Calculated properties

Calculations on B3 zinc(II) oxide (at p = 6 GPa) with PBE yield an orientationally averaged effective hole mass (harmonic average) of 0.402 mₑ. As measured, ZnO (P63mc) at ambient pressure has a hole mass of 0.59 m_e (overall value).
Calculations on Ba₂SrCaTi₄O₁₂ (I4/mmm) (ε_biax = -2% in the (110) plane) with PBE0 yield a calculated minimum direct energy gap of 4.250 eV.
With PBEsol on HSE06 bands with spin–orbit coupling, we obtain for Sc₂AlN₃ (I4/mmm) a mean mobility of electrons over crystal directions at 300 K of 435.0 cm²/Vs, an electron mobility in the ab plane at 300 K of 614.9 cm²/Vs, an electron mobility parallel to c at 300 K of 75.23 cm²/Vs, a μn (∥ stress, 300 K) of 75.23 cm²/Vs, an average μe perpendicular to the stress direction at T = 300 K of 614.9 cm²/Vs and an isotropically averaged hole mobility (T = 300 K) of 257.3 cm²/Vs.
With r2SCAN+rVV10, we obtain for InHfS₂ (R3̄m) a V/N of 23.2 A^3/atom.
Calculations on AgCo₂Cl₆ (C2/m) with r2SCAN+U yield a largest atomic magnetic moment of 2.67 Bohr magnetons, a saturation magnetization of 0.00 T and a FM stabilisation energy against the most favourable competing order of -4 meV per magnetic atom.
Calculations on rock-salt tin antimonide (Fm3̄m) with PBEsol yield a C44 of 15.86 GPa, a VRH Poisson's ratio of 0.293, a longitudinal wave velocity of the polycrystalline aggregate of 3.711 km/s, a transverse acoustic velocity vT in polycrystalline form of 2.007 km/s and an elastic-constant Debye temperature TD of 219.0 K. Measurements on SnSb (rhombohedral, incommensurately modulated superlattice, R-3m) find a Debye temperature of 208 K (calorimetric, specific heat).
Calculations on NaN₃ (sodium azide) (R3̄m) with SevenNet-l3i5 (machine-learned potential) yield a wavenumber of the lowest-lying optical phonon at the Brillouin zone centre (negative if imaginary) of 139.8 cm⁻¹.
Calculations on cubic strontium fluoride (ε_biax = -0.8% in the (001) plane) with LDA yield a calculated minimum direct energy gap of 7.001 eV.
Calculations on SrCaCu (P21/m) with r²SCAN yield a crystal density of 3.07 g/cm3, an atomisation energy per atom of 2.65 eV atom⁻¹ and a N(EF) of 0.77 per eV per atom.
Calculations on Pd2MnSn (Fm-3m) with r²SCAN yield a crystal density of 9.84 g/cm3, a signed distance to the hull of all other phases (positive above) of -5 meV per atom, an atomisation energy per atom of 4.20 eV atom⁻¹ and a N(EF) of 0.38 per eV per atom.
With derived from perturbation theory for the dielectric response (r2SCAN), we obtain for Ba2ZrTiS6 (I4/m) a greatest of the three principal refractive indices of 3.40 and a maximum principal value of the zirconium Born effective charge tensor of 8.59 e.
With r2SCAN+U, we obtain for Cd2UF8 (I-42m) (remark: the magnetic order is undecided) a largest atomic magnetic moment of 1.66 Bohr magnetons, a saturation magnetization of 0.14 T and a FM stabilisation energy against the most favourable competing order of 0.0 meV per magnetic atom.
With MACE-MPA-0 (machine-learned potential), we obtain for the (0 1 0) surface of Pt₅NiGe₃Si (Amm2) (film thickness 6.9 Å) a surface energy per unit area of 1.07 J/m^2.
With r²SCAN, we obtain for TaMo₃Be₈ (P3m1) a crystal density of 7.04 g/cm3, a signed distance to the hull of all other phases (positive above) of -6 meV per atom, an atomisation energy per atom of 4.93 eV atom⁻¹ and a N(EF) of 0.29 per eV per atom.
Calculations on Cs₅AuBi₂ (I4/mcm) with r2SCAN+rVV10 yield a formation enthalpy of -0.45 eV atom⁻¹.
Calculations on Rb2FeF4 (I4/mmm) with HSE06 yield a Heyd–Scuseria–Ernzerhof (HSE06) energy gap Eg of 3.59 eV.
With HSE06, on r2SCAN's cells, we obtain for Rb₂AgNbS₄ (I4̄) a HSE06 gap pressure coefficient ∂Eg/∂p of -104.5 meV per GPa.
Calculations on Ba₄SbTe₂F₇ (P3m1) with HSE06+D3 yield a formation enthalpy of -3.22 eV atom⁻¹.
Calculations on MgFeBr₄ (R3̄m) with r2SCAN+rVV10 yield a formation enthalpy of -1.20 eV atom⁻¹.
With r²SCAN, we obtain for Mg₃OsH₆ (Cmc2₁) a crystal density of 4.31 g/cm3, a signed distance to the hull of all other phases (positive above) of 31 meV per atom and an atomisation energy per atom of 3.06 eV atom⁻¹.
With r²SCAN, we obtain for YPd₃Si₂ (Imma) a crystal density of 7.77 g/cm3, a signed distance to the hull of all other phases (positive above) of 95 meV per atom, an atomisation energy per atom of 5.12 eV atom⁻¹ and a N(EF) of 0.47 per eV per atom.
With anisotropic Eliashberg theory in PBEsol, we obtain for KBaHg2 (Fm-3m) a superconducting critical temperature Tc (anisotropic Migdal–Eliashberg) of 2.1 K.
Calculations on Cs₃V₂F₉ (Ama2) with r2SCAN+U yield a V/N of 19.9 A^3/atom.
Calculations on spinel Ni₃O₄ with r2SCAN+U yield a largest atomic magnetic moment of 1.85 Bohr magnetons, a saturation magnetization of 0.00 T and an absolute spin polarisation at the Fermi level of 100 %.
With PW91, we obtain for CsCl (cesium chloride) (F4̄3m) (remark: doubtful: it includes the strain energy of another functional's geometry) a ΔE relative to the CsCl-type structure of 23.59 meV per atom.
Calculations on Rb₃V₅O₁₄ (P31m) with r2SCAN+U yield a V/N of 15.9 A^3/atom. In experiments on it, the volume is 15.76 Å³/atom (296 K, diffraction).
With r2SCAN+rVV10, averaged at 300 K, we obtain for Sr3Sc2O5I2 (Cmmm) a ⟨mh*⟩ of 1.17 mₑ.
Calculations on Co2GeS4 (P-42m) with r²SCAN yield a largest atomic magnetic moment of 2.18 Bohr magnetons, a saturation magnetization of 0.00 T and a FM stabilisation energy against the most favourable competing order of -142.3 meV per magnetic atom.
With AFQMC on cohesion (with the RPA's size correction), we obtain for Ni2In-type calcium hydride (P6₃/mmc) an auxiliary-field QMC cohesive energy E_coh of 2.74 eV atom⁻¹ and a correlation share of E_coh of 27 %. Experiment gives CaH2 (Pnma) a cohesive energy of 2.75 eV per atom.
Calculations on RuIrAgMo (P3m1) (constrained to the RuIrAgCu lattice) with PBEsol yield a density of states within about 0.2 eV of the Fermi energy of 0.709 states/eV per atom, an average electron speed at the Fermi level of 5.000 10⁵ m/s, a Drude plasma energy ħω_p averaged over directions of 6.409 eV, a ħω_p,ab of 7.104 eV, a c-axis Drude plasma frequency of 4.722 eV and a ρ0λ averaged over transport directions of 7.289 10⁻¹⁶ Ω m².
Calculations on Zr2N2S (P63/mmc) with r²SCAN yield an electron effective mass m* of 0.44 mₑ.
With HSE03, we obtain for ZrVS₄ (P6̄m2) (+1% equibiaxial strain in (0001), other strain components zero) a largest single-site spin moment (m_max) of 1.219 Bohr magnetons.